Calculated properties

CuAu I, +2% uniaxial deformation along [110], cell otherwise fixed
functional: PBEsol
softest optical mode frequency at q = 0 (negative if unstable): 133.9 1/cm

Zr4MnS8 [R-3m]
functional: HSE06
theoretical band-gap energy: 0.00 eV

ZrS3 [P21/m]
functional: LDA
mean atomic volume: 19.5 Å³/atom

full-Heusler VRu2Si
functional: r2SCAN
ΔEf: -0.63 eV per atom

HgK2Cs2As2 [R-3m], neutral cesium vacancy, 28-atom supercell
functional: r²SCAN+rVV10
remark: doubtful
net spin magnetic moment per cell: 0.248 μB
max. atomic spin moment ms: 0.019 μB

VTiSb [P-3m1]
functional: r2SCAN
largest site-resolved magnetic moment: 2.16 μB
μ_0M_s: 0.05 T
magnitude of the spin polarisation P at the Fermi energy: 15 %

F-43m AlSb(110) on I4122 CdAs2(110)
functional: r²SCAN+rVV10
ideal work of separation: 0.46 J/m^2
smallest cross-interface atomic separation: 2.71 Å
interface dipole: 0.17 eV

MnRb2Te2 [Ibam]
functional: r2SCAN
magnetic ordering temperature in the mean-field approximation: 443 K
Curie-Weiss temperature θCW: -460 K
width of the magnon spectrum: 46 meV
largest spin-wave velocity: 24 km s⁻¹

YCaTeSe [R3m]
functional: r²SCAN+rVV10
principal component of the electric field gradient at the calcium site: -0.02 ×10²¹ V/m²
principal component of the electric field gradient at the yttrium site: -0.35 ×10²¹ V/m²
EFG asymmetry parameter η at the Y site: 0.00
principal component of the electric field gradient at the tellurium site: 4.44 ×10²¹ V/m²
EFG asymmetry parameter η at the Te site: 0.00
principal component of the electric field gradient at the selenium site: -1.73 ×10²¹ V/m²

BiSnMn2 [Pnma]
functional: r²SCAN with spin-orbit coupling, self-consistent
magnetic anisotropy constant K (r²SCAN, self-consistent): 4.54 MJ/m³
magnetocrystalline anisotropy energy per magnetic site in r2SCAN with self-consistent spin-orbit coupling: 1.276 meV

Y3Au2Zn [P4/mmm]
functional: r2SCAN
remark: metallic, and in good metals electrons carry most of the heat
bulk/shear modulus ratio: 2.30
longitudinal sound velocity vL: 3.86 km s⁻¹
S-wave velocity VS: 2.03 km s⁻¹
average sound velocity: 2.27 km s⁻¹
θD: 238 K
minimal lattice thermal conductivity (k_min): 0.55 W/(m K)

SrPdGeN [P4/nmm]
functional: r2SCAN
bulk elastic modulus: 101 GPa

Ga2Mg5La [Immm]
functional: r2SCAN
lattice parameter a: 4.355 Å
lattice parameter b: 8.171 Å
unit-cell edge length c: 10.31 Å
crystal density: 3.620 g/cc
mean nearest-neighbor separation: 2.784 Å

Nb3Li3TeO12 [R3]
functional: r2SCAN
ΔEf: -2.42 eV per atom

CoO [R-3m]
functional: r²SCAN+U shifted to the HSE06 gap
n(0): 2.15
ion-clamped dielectric constant: 4.63
index of refraction at 589 nm: 2.21
Vd: 27
E_onset (direct absorption, α = 1/μm): 4.25 eV
theoretical offset of the absorption onset above the band gap: 0.77 eV
experimental value: CoO (Fm-3m): refractive index = 2.3 (at 589 nm), electronic permittivity = 4.98 (295 K, infrared reflectivity)

CdI2-type TiCl2
functional: PBE
ΔEf: -1.47 eV per atom
experimental value: formation enthalpy = -513.8 kJ/mol (298 K)